When Cu₂Al₂SeS₃ (C2, No. 5) is calculated with HSE, the calculated electronic band gap is 2.85 eV.
When CuPd (P3m1, No. 156) is calculated with r2SCAN+SOC, the calculated electronic band gap is 0.00 eV. Measurements on CuPd (Pm-3m) find a band gap of 0 eV (metallic, no gap).